The first ionisation energy is 6.75 eV for V, 6.77 eV for Cr, 7.43 eV for Mn, 7.90 eV for Fe, 7.88 eV for Co and 7.64 eV for Ni.